We ran DFT (PBEsol) on TiSiC₂ (space group R3m) (+1% biaxial strain in the (0001) plane) and found that its cell volume per atom is 12 Å³/atom.

Measurements on ZnO (P63mc) find a volume of 11.90 Å³/atom (293 K, diffraction). When zinc oxide (ZnO) is calculated with PBE+U, the cell volume per atom is 12 Å³/atom.

Experimentally, Ru (P63/mmc) has a volume of 13.57 Å³/atom (diffraction). When hcp Ru (space group P63/mmc) is calculated with DFT-LDA, the cell volume per atom is 13 Å³/atom.

Experimentally, PtZn (P4/mmm) at ambient pressure has a volume of 14.40 Å³/atom (diffraction). We ran r2SCAN meta-GGA on L10 PtZn (at 7.5 GPa) and found that its cell volume per atom is 14 Å³/atom.